Computed values

[HSE06] 4H-SiC, B replacing C complexed with B replacing C: net spin moment (charge +1) = 1 μB, net spin moment (charge 0) = 0 μB, net spin moment (charge -1) = 1 μB, net spin moment (charge -2) = 0 μB
[r2SCAN] VBaTeO₆ [P3̄1c], T/K = 600: frequency below which heat is carried in 100 nm grains (50%) = 60 cm-1, frequency below which heat is carried in 100 nm grains (90%) = 302 cm-1
[r²SCAN+rVV10] Fm-3m SrO(100) on Fm-3m SrSe(100): work of separation = 0.467 J/m², shortest distance across = 2.51 Å, interface dipole = -0.794 eV
[r2SCAN] FeCeSi₂ [P1̄]: electrons per atom (filled shells, Si 3p) = 2.8, band centre from the Fermi level (filled shells, Si 3p) = -3.34 eV
[r²SCAN+rVV10] AuZn₂SbO₆ [C2/m]: magnetic moment = 0.00 μB/atom
[r2SCAN] Fe₂P₂O₇ [C2/m]: mean distance from Fe to its 6 nearest neighbours = 2.145 Å
[r2SCAN] Pd₂RhMo [R3m]: interband ε2 (3 eV) = 18, interband ε2 (5 eV) = 7.0
[HSE06] GaYBa₂Te₅ [Cmc2₁]: calculated least direct gap = 1.17 eV [observed: band gap 1.08 eV (powder, diffuse reflectance)]
[HSE06] Bi₂Se₃ [C2/m], Br replacing Se, Wyckoff 4i, at 0.43 0 0.14 in direct coordinates: transition level above valence band (+1/0) = 0.84 eV, transition level below conduction band (+1/0) = 0.00 eV
[r2SCAN] M-NbGdO₄: share of the positive part of the expansion at 300 K that modes with a negative Grüneisen parameter cancel, by r2SCAN = 0.00 %, mean linear thermal expansion at 300 K in the full quasi-harmonic approximation by r2SCAN = 11.5 10⁻⁶/K, adiabatic warming under pressure at 300 K by r2SCAN = 3.77 K/GPa
[PBEsol] Pt4In [I4/m], (100) surface, 6.3 Å film (remark: doubtful): density of states within about 0.2 eV of the Fermi level = 1.027 states/eV per atom
[r2SCAN] Hf4Mn3Ir [Pmmm]: magnetisation = 0.54 T, spin polarisation at Fermi level = -45 %
[r2SCAN] SnLaO [P4/nmm]: permittivity at 633 nm (ε1) = -0.33, permittivity at 633 nm (ε2) = 7.5
[r2SCAN] 6H-perovskite Ru₂TmBa₃O₉: shear modulus = 62.2 GPa, Young's modulus = 162 GPa, Poisson ratio = 0.30, density = 7.15 g/cm³, hydrostatic bulk modulus = 135 GPa, universal anisotropy index = 0.16
[r²SCAN+rVV10] Co(0001) on TiO2(001) (brookite structure) (remark: this method failed a lab check: a work of adhesion's change between two substrates): work of separation = 1.37 J/m², work of adhesion (at most twice the metal's surface energy) = 1.37 J/m², contact angle = 118 degrees
[r2SCAN] BaNi4As3 [P4/mmm]: volume = 17.4 Å³/atom